DFT-PBEsol predicts that ditantalum pentoxide(1 1 0) surface (Cmmm) (11.1 Å film) has a γ$_{surf}$ of 0.70 J/m^2.
DFT-HSE06 predicts that beta-MnO2 (P42/mnm) has a computed band gap of 2.21 eV. When MnO2 (P42/mnm) is measured, the band gap is 0.26 eV (β).
HSEsol gives Ba$_{2}$Al$_{6}$S$_{11}$ (P1) a computed direct band gap of 3.70 eV, a volumetric mass density of 3.02 g/cm3 and an energy relative to the most stable decomposition products of 48 meV per atom.
DFT-r2SCAN gives TiWB2O8 (I-4) a total magnetic moment per atom of 0.00 Bohr magnetons per atom.
DFT-r2SCAN predicts that Ba6N3I2Cl (P-3m1) has a volumetric mass density of 5.24 g/cm3, an energy relative to the most stable decomposition products of 1 meV per atom and a cohesive energy of 3.91 eV/atom.
r2SCAN+rVV10 predicts that Cs2UI4Br2 (I4/mmm) has a volumetric mass density of 5.02 g/cm3 and a cohesive energy of 3.40 eV/atom.
DFT-PBEsol predicts that rock-salt calcium monosulfide (Fm$\bar{3}$m) (+2.4% biaxial strain in the (001) plane) has a polycrystalline shear modulus in the Voigt-Reuss-Hill approximation of 38.33 GPa, a polycrystalline Young's modulus (Hill) of 92.26 GPa, an E$_{strained}$ − E$_{unstrained}$ of 11.22 meV per atom, a mean in-plane stress σ$_{∥}$ (positive = tensile) of 3.166 GPa and a ν$_{H}$ of 0.204.
DFT-PBEsol predicts that NaAsF$_{4}$ (C2) has a volumetric mass density of 2.74 g/cm3.
DFT-r2SCAN gives Rb$_{2}$BiH (Pnma) a computed Kane energy E$_{P}$ of the lowest direct interband transition of 1.81 eV and a computed absorption onset relative to the band gap of 0.10 eV.
RPBE gives InAlP$_{2}$ (P3m1) a V/N of 24.0 A^3/atom.
DFT-PBEsol predicts that Ti$_{2}$AlC MAX phase (P6$_{3}$/mmc) (-2% biaxial strain in the (0001) plane) has a phonon-induced electrical resistivity parallel to the basal plane at 300 K of 8.419 μΩ cm, a c-axis resistivity due to electron-phonon scattering at 300 K of 32.94 μΩ cm, an electron-phonon coupling constant λ of 0.156 and an electron mean free path at 300 K of 15.65 nm. In the lab, unstrained Ti2AlC (P63/mmc) shows a resistivity of 22.7 μΩ cm (ceramic) and a resistivity of 22.6 μΩ cm (298 K, electrical conductivity).
DFT-r2SCAN predicts that KPt$_{2}$ScO$_{6}$ (C2/m) has a volumetric mass density of 5.93 g/cm3 and a cohesive energy of 4.98 eV/atom.
DFT-r2SCAN predicts that VRe$_{5}$B$_{3}$ (C222) (no spin) has a volumetric mass density of 16.58 g/cm3, a cohesive energy of 7.14 eV/atom and a density of states at the Fermi level of 0.432 per eV per atom.
DFT-r2SCAN predicts that zinc telluride (P6$_{4}$22) has a V/N of 25.9 A^3/atom. Experimentally, ZnTe (F-43m) has a volume of 28.22 Å³/atom (diffraction).
r2SCAN+rVV10 predicts that hafnium chloronitride (R$\bar{3}$m) has a volumetric mass density of 7.47 g/cm3, an energy relative to the most stable decomposition products of -158 meV per atom and a cohesive energy of 6.48 eV/atom.
GW (G0W0 from PBE) predicts that antifluorite dimagnesium germanide (Fm$\bar{3}$m) has a computed band gap of 0.53 eV. Experiment gives it a band gap of 0.57 eV.
GLLB-SC predicts that wurtzite ZnO (P63mc) (at 6 GPa) has an electron effective mass m* of 0.24 m₀. Experiment gives ZnO (wurtzite, P63mc) at ambient pressure an electron mass of 0.23 m_e (band mass, high-frequency limit, cyclotron resonance).
DFT-PBEsol gives calcite-type cadmium(II) carbonate a highest phonon frequency at q = 0 for the cell used in the calculation of 1389 1/cm.
DFT-r2SCAN predicts that wolframite-type scandium orthotantalate has a volumetric mass density of 6.89 g/cm3, an energy relative to the most stable decomposition products of -71 meV per atom and a cohesive energy of 7.37 eV/atom.
r2SCAN+rVV10 gives AgBr2 (I-4) a volumetric mass density of 4.94 g/cm3 and a cohesive energy of 2.25 eV/atom.
DFT (LDA) predicts that digallium trisulfide (R$\bar{3}$c) (on the lattice of In2S3) (remark: doubtful) has a density of states within about 0.2 eV of the Fermi energy of 0.024 states/eV per atom.
HSE06, on the structure from r2SCAN+rVV10 predicts that SrSnN2 (R-3m) has an electronic contribution to the relative permittivity at the HSE06 level of 6.73.
r2SCAN+D4 predicts that L-antimony(III) oxide fluoride has a total magnetic moment per atom of 0.00 Bohr magnetons per atom.
DFT-r2SCAN predicts that ThAu$_{2}$Si$_{2}$ (I4/mmm) has a resistivity ρ at 300 K of 30.4 μΩ cm.
HSE06 with charge correction, and PBE+U band edges corrected to HSE06 predicts that Mg paired with As in Ga$_{32}$In$_{4}$N$_{36}$ has a trap energy measured from the top of the valence band of 1.162 eV.
the learned potential PET-MAD, at its own relaxed structure and not DFT's predicts that TiBeGe (P4/nmm) has a volume V after geometry optimisation with a machine-learned force field of 13.32 A^3/atom, a MLIP formation energy (MLIP-relaxed structures) of -0.408 eV/atom and a MLIP energy above competing phases (MLIP-relaxed structures) of 71 meV per atom.
DFT-HSE06 gives PbPo (Fm-3m) a computed band gap of 0.65 eV.
DFT-r2SCAN gives P4SeS5 (C2221) a V/N of 29.9 A^3/atom.
DFT-PBE gives B$_{6}$PN$_{5}$ (P31m) a computed largest energy gap near the Fermi level of 3.594 eV and a computed energy of the lowest unoccupied state relative to the highest occupied state of 3.594 eV.
DFT-r2SCAN gives the (11-20) surface of Al5As4Sb (R3m) (8.2 Å film) a surface EA of 4.23 eV.
GW (G0W0 from PBE) gives In$_{4}$P$_{3}$As (Amm2) a computed min. direct gap of 0.840 eV.
PET-OMAD-S+D3(BJ) (machine-learned potential) predicts that YSc$_{2}$InN$_{4}$ (Cmmm) has a lowest zone-centre optic mode frequency (negative when imaginary) of 135.6 1/cm.